Crystal	Space group	Case	measured	Method	Remark	Result
GaBP2	P-4m2	-	-	PBEsol	doubtful: the gap is so narrow that the bands may be inverted	hole effective mass mh* harmonically averaged over directions 0.237 m_0
(211) In5Bi2Te surface	I4/mcm	-	-	r²SCAN+rVV10	-	work function Φ 4.2 eV
K3Ca(AsO4)2	C2/m	-	-	r²SCAN shifted to the HSE06 gap	-	static refractive index n(0) 1.71; high-frequency dielectric constant ε∞ 2.94; refractive index at 589 nm 1.80; Δn (long-wavelength limit) 0.265; optical anisotropy Δn (589 nm) 0.438; photon energy hν at the 1 per micron onset of direct absorption 2.89 eV
C12H15ClN4O8	P-1	-	-	r²SCAN+rVV10	-	Vzz(Cl) 34.9 ×10²¹ V/m²; Cl quadrupolar asymmetry parameter ηQ 0.03; magnitude of the Cl quadrupole coupling constant 68.9 MHz; highest-frequency Cl NQR line 34.4 MHz
CsTl2AlF6	R-3m	-	-	HSE06	-	computed bandgap 5.8 eV
hexagonal BeO(11-20) on a tetragonal SnO2(100) substrate	-	-	-	r²SCAN+rVV10	-	separation work 0.793 J/m2; shortest interatomic distance across the interface 1.71 Å; interfacial dipole shift -0.401 eV
TiSiC2	P3m1	-	-	PBEsol	doubtful	average ε∞ 14.01; long-wavelength index of refraction (isotropic average) 3.743
Ba3Gd4O9	R3	-	-	HSE06	-	computed smallest valence-to-conduction band separation at the same k-point 4.58 eV
La2WO6	P212121	-	-	r2SCAN	signs depend on the cell's orientation	d14 0.6 pC/N; d25 13.8 pC/N; d36 -4.6 pC/N
(001) MgIn surface	P4/mmm	a half layer of In termination above Mg	-	r2SCAN	-	work function Φ 4.3 eV
MgCo2Sn	P4/mmm	-	-	PBEsol+DMFT	-	maximum long-time d-shell magnetic moment in the paramagnetic phase 0.236 Bohr magnetons; largest instantaneous d-shell moment m_inst 1.337 Bohr magnetons
Ti5In	P4/mmm	-	-	rev-vdW-DF2	doubtful: it includes the strain energy of another functional's geometry	formation enthalpy 0.0 eV atom⁻¹
Ag2MoO4	Fd-3m	on the r2SCAN structure	optical gap 3.38 eV (the highest of five samples, the lowest being 3.30 eV, at an unstated temperature, by diffuse reflectance, on a powder)	LC-ωPBE	-	computed bandgap 9.1 eV
Mg6Si2NF	Fm-3m	-	-	TPSS	-	formation enthalpy -0.7 eV atom⁻¹
glassy O66.67Te33.33	-	Cu at an interstitial site (Cu_i), mean over sites	-	HSE06	this method missed its lab check; a learned potential made the glass	+2 → +1 charge transition level above the valence band top, atoms fixed in the relaxed structure of charge state +2 3.11 eV; energy separation from the vertical +2 → +1 level up to the conduction band edge 0.81 eV; +1 → +2 charge transition level above the valence band top, atoms fixed in the relaxed structure of charge state +1 0.19 eV; energy separation from the vertical +1 → +2 level up to the conduction band edge 3.72 eV; 0 → +1 charge transition level above the valence band top, atoms fixed in the relaxed structure of charge state 0 0.56 eV; energy separation from the vertical 0 → +1 level up to the conduction band edge 3.36 eV
FeNi7	I4/mmm	-	-	PBEsol+DMFT	-	maximum long-time d-shell magnetic moment in the paramagnetic phase 2.489 Bohr magnetons; largest instantaneous d-shell moment m_inst 2.726 Bohr magnetons
Mn2Pt9Ga	P4/mmm	-	-	r2SCAN	-	manganese 3d density of states at the Fermi energy per eV per manganese atom 0.23; platinum 5d density of states at the Fermi energy per eV per platinum atom 0.82; gallium 4s density of states at the Fermi energy per eV per gallium atom 0.098; gallium 4p density of states at the Fermi energy per eV per gallium atom 0.087
YPt2Ga2	I4/mmm	-	-	r2SCAN	-	width of the hyperbolic region 0.00 eV; mean imaginary part of the interband dielectric function from 800 to 2500 nm 36
Rb2AuF	R-3m	-	-	r2SCAN	-	lowest Γ-point phonon frequency excluding acoustic modes (imaginary reported as negative) 57.11 cm⁻¹; average ε∞ 3.337; long-wavelength index of refraction (isotropic average) 1.827; linear birefringence (e-ray index minus o-ray index) -0.205
Hf2MnRu	P4/mmm	-	-	r2SCAN	-	Vzz(Hf) -0.92 ×10²¹ V/m²; Hf quadrupolar asymmetry parameter ηQ 0.00; magnitude of the Hf quadrupole coupling constant 75.3 MHz; highest-frequency Hf NQR line 16.1 MHz; Vzz(Mn) -0.20 ×10²¹ V/m²; Mn quadrupolar asymmetry parameter ηQ 0.00
Hf2IrPtSnBi	Pmm2	-	-	r2SCAN	-	modulus of rigidity 67 GPa; Young modulus 175 GPa
As5Te7I	Cm	-	-	HSE06 + spin-orbit coupling	-	electrical conductivity per relaxation time σ/τ of the undoped material in its most conductive direction at 300 K 0.00011 ×10¹⁸ per Ω m s; electrical conductivity per relaxation time σ/τ of the undoped material in its most conductive direction at 600 K 0.095 ×10¹⁸ per Ω m s; electrical conductivity per relaxation time σ/τ of the undoped material in its most conductive direction at 900 K 1.0 ×10¹⁸ per Ω m s; second-highest principal conductivity over scattering time at 300 K without doping 4.1e-05 ×10¹⁸ per Ω m s; second-highest principal conductivity over scattering time at 600 K without doping 0.024 ×10¹⁸ per Ω m s; second-highest principal conductivity over scattering time at 900 K without doping 0.23 ×10¹⁸ per Ω m s
Y2Ni2Cu	C2/c	-	-	r2SCAN	-	modulus of rigidity 23.3 GPa; Young modulus 64.6 GPa; negative ratio of transverse to axial strain 0.39; ρ_calc 6.70 g/cm^3; bulk modulus 93.3 GPa; universal elastic anisotropy (AU) 0.94
C4H10N8O6	P-1	-	-	r²SCAN+rVV10	-	me* 32.00 m_0
(101) W2Cr surface	I4/mmm	11.6 Å film	-	HSEsol	doubtful: it includes the strain energy of another functional's geometry	surface energy per unit area 4.4 J/m2
MgMnVF6	P42nm	-	-	r²SCAN+U and HSE06	-	static dielectric constant ε0 5
ZrCuSiAs-type LaZnAsO	P4/nmm	-	-	r2SCAN	-	Raman shift Δν̃ of the most intense peak 88 cm⁻¹; area fraction of the most intense Raman line in per cent 41; Raman efficiency of the strongest peak 1300 ×10⁻⁹ per cm per sr; Raman scattering efficiency dS/dΩ summed over all modes 3100 ×10⁻⁹ per cm per sr; orientationally averaged clamped-ion permittivity 8.84
Cr2ZrO8	P-3m1	electrons	-	r²SCAN + spin-orbit coupling	-	Seebeck coefficient at 300 K and a carrier concentration of 1e+18 cm⁻³ -612 μV K⁻¹; Seebeck coefficient at 300 K and a carrier concentration of 1e+19 cm⁻³ -416 μV K⁻¹; Seebeck coefficient at 300 K and a carrier concentration of 1e+20 cm⁻³ -230 μV K⁻¹; Seebeck coefficient at 300 K and a carrier concentration of 1e+21 cm⁻³ -83 μV K⁻¹
Pt2Zn4GaSi	P-6m2	-	-	TM	-	electronic density of states near the Fermi level (within about 0.4 eV) 0.175 states/eV per atom
tetragonal silver tetraiodomercurate(II)	-	electrons	-	r²SCAN + spin-orbit coupling	-	Seebeck coefficient at 600 K and a carrier concentration of 1e+18 cm⁻³ -419 μV K⁻¹; Seebeck coefficient at 600 K and a carrier concentration of 1e+19 cm⁻³ -230 μV K⁻¹; Seebeck coefficient at 600 K and a carrier concentration of 1e+20 cm⁻³ -102 μV K⁻¹; Seebeck coefficient at 600 K and a carrier concentration of 1e+21 cm⁻³ -53 μV K⁻¹
Ba2SeF2	I4/mmm	-	-	r²SCAN+rVV10	-	Ba RMS displacement per axis at 0 K 0.039 Å; Se RMS displacement per axis at 0 K 0.047 Å; F RMS displacement per axis at 0 K 0.065 Å
ScNi4Ga2	Fmmm	-	-	r2SCAN	-	reflectance trough wavelength 460 nm; reflectance R(λ_dip) 43 %